Cu3KS2 (C2/m, no. 12) by LDA -> volume 16.4 Å³ per atom [experimental value: volume 18.23 Å³/atom (diffraction)]
Ga3AlSbN3 (Pm) by HSE06 -> volume 15.8 Å³ per atom
As4Ba3Pt4 (Immm, no. 71) by r2SCAN -> volume 23.9 Å³ per atom
BiGaNa (C2/m, no. 12) by r2SCAN -> volume 29.3 Å³ per atom
Sc2HfRh (P4/mmm) by r2SCAN -> volume 19.9 Å³ per atom
AgCs4Li3Te8Ti2 (C2, no. 5), -2% equibiaxial strain in (001) by PET-OMat-S (machine-learned potential) -> volume 36.9 Å³ per atom
GeInY (Cmcm, no. 63) by r2SCAN -> volume 23.0 Å³ per atom
caesium disulfate (C2/c, no. 15) by r2SCAN -> volume 19.4 Å³ per atom
ordered FeTe1.5Se0.5 (Pm, no. 6) by r2SCAN+rVV10 -> volume 19.8 Å³ per atom
Pd3RuY4 (P4/mmm, no. 123) by r2SCAN -> volume 20.9 Å³ per atom
BaCuSr3 (Pm-3m, no. 221) by r2SCAN -> volume 48.0 Å³ per atom
BaF8Sc2 (C2/m, no. 12) by r2SCAN -> volume 12.3 Å³ per atom
Cd3Hg3Se2Te4 (C222) by r2SCAN+D3(BJ)-ATM -> volume 32.8 Å³ per atom
NiAs-type TiSb (P63/mmc) by PBEsol -> volume 21.3 Å³ per atom [experimental value: volume 22.91 Å³/atom (diffraction)]
As2Rb8Te (Immm, no. 71) by r2SCAN+rVV10 -> volume 40.1 Å³ per atom
Hf2Fe2IrRhIn2 (P-4m2) by r2SCAN -> volume 15.9 Å³ per atom
AlHfIr2Y (I-4m2, no. 119) by BEEF-vdW -> volume 20.0 Å³ per atom
Ge6NiY2 (Cmmm, no. 65) by r2SCAN -> volume 19.2 Å³ per atom
N4Sc3V (P2/c, no. 13) by r2SCAN -> volume 10.8 Å³ per atom
VWCr2 (Fm-3m) by r2SCAN -> volume 13.2 Å³ per atom
HfO5Zn3 (Pc, no. 7) by r2SCAN -> volume 11.5 Å³ per atom
tetrachlorodiphosphine (P2_1/c, no. 14) by rev-vdW-DF2 -> volume 26.9 Å³ per atom
Bi4F9Mg2NaO4 (Cc, no. 9) by HSE06 -> volume 13.4 Å³ per atom
Bi2CmO4Br (P4/mmm, no. 123) by r2SCAN -> volume 18.1 Å³ per atom
Ge2Lu2Mg (P4/mbm, no. 127) by r2SCAN -> volume 20.9 Å³ per atom
BeNa2O4Si (P2_1/c, no. 14) by r2SCAN -> volume 10.7 Å³ per atom [experimental value: BeNa2O4Si (Pca21): volume 10.51 Å³/atom (diffraction)]
AuS3Ta (Cmcm, no. 63), 12 GPa by r2SCAN -> volume 16.9 Å³ per atom
BiFe2CmO6 (Pmc21) by r2SCAN+U -> volume 11.9 Å³ per atom
GeS8V3 (Immm, no. 71) by PBEsol -> volume 17.8 Å³ per atom
CmWN3 (Ama2, no. 40) by r2SCAN -> volume 15.5 Å³ per atom
V5Fe (Cmmm) by r2SCAN -> volume 12.6 Å³ per atom
Hf2Mg (I4/mmm, no. 139) by r2SCAN -> volume 22.7 Å³ per atom